Computed values

Q: What does r²SCAN+rVV10 give for a hexagonal Ta$_2$AlC(0001)/SiC(111)B (F-43m) junction?
A: The shortest film–substrate distance is 2.36 Å and the interface dipole barrier is -0.52 eV.

Q: What does r2SCAN meta-GGA give for CeIr$_2$P$_2$ (space group P4/nmm, #129)?
A: The fractional change in magnetic moment per fractional change in volume is 2.87 and the bulk modulus −V(∂P/∂V) is 188 GPa.

Task: estimate the r²SCAN+rVV10 result for a monoclinic MoO$_2$(010)/tetragonal PbTiO$_3$(100) junction (remark: this method failed a lab check: work of separation).
Answer: ideal work of separation (W$_{sep}$) 1.47 J m⁻²

Task: estimate the r2SCAN meta-GGA result for Li$_5$Sr$_2$Ag$_5$ (space group Pmmm, #47).
Answer: real relative permittivity (n² − k²) at 633 nm -13 and imaginary permittivity ε″ at 633 nm 6.3

Q: What does r²SCAN+rVV10 give for a cubic SiC$_2$N$_4$(111) (distorted by relaxation)/tetragonal TiAl(101) junction (remark: this method missed its lab check)?
A: The out-of-plane ε$_∞$ of the film is 2.44.

Q: What does rVV10 give for rock-salt CaTe (space group Fm-3m, #225)?
A: The C$_{33}$ is 86.8 GPa, the C$_{44}$ is 18.9 GPa and the C$_{66}$ is 18.9 GPa.

Task: estimate the r²SCAN+rVV10 result for the (100) surface of SrSbAs (space group P21/m) (ending in Sr over Sb).
Answer: surface energy σ 0.77 J m⁻²

Task: estimate the r²SCAN + spin-orbit coupling result for electrons in NaCuZrS3 (space group Cmcm) (remark: The undoped crystal's own electrons and holes change the coefficient by 10 μV/K or more up to 10¹⁸ per cm³ at 600 K and up to 10¹⁹ at 900 K, and the second set's often at heavier doping and lower temperature too. Those values hang on the gap, and on giving electrons and holes the same relaxation time. r2SCAN usually makes a gap too narrow. HSE06 gives these bands a gap of 1.40 eV).
Answer: maximum power factor per unit relaxation time (PF/τ) at 300 K 22 ×10¹⁰ W/(m K² s), maximum power factor per unit relaxation time (PF/τ) at 600 K 42 ×10¹⁰ W/(m K² s) and maximum power factor per unit relaxation time (PF/τ) at 900 K 54 ×10¹⁰ W/(m K² s)

Task: estimate the r2SCAN meta-GGA result for YbCd (space group Pm-3m, #221) (remark: metallic, and in good metals electrons carry most of the heat).
Answer: K/μ 1.85, compressional wave velocity 2.88 km s⁻¹, shear wave velocity 1.61 km s⁻¹, average elastic wave velocity v$_m$ 1.80 km s⁻¹, Debye temperature 180 K and κ$_{min}$ 0.39 W m⁻¹ K⁻¹

Task: estimate the r²SCAN+D3(BJ)-ATM result for the (001) face of CsVSe$_2$ (space group C2/c, #15) (10.6 Å film).
Answer: magnetic moment 0.50 μB per atom

Task: estimate the HSE06 hybrid DFT result for Ca$_3$Ga$_4$O$_9$ (space group P-1, #2).
Answer: ΔH$_f$ -2.41 eV atom⁻¹

Task: estimate the HSE06+D3 result for RhGe (space group Pnma, #62).
Answer: average volume per atom 14.2 A^3/atom
As measured, RhGe (Pnma) has a volume of 15.01 Å³/atom (diffraction).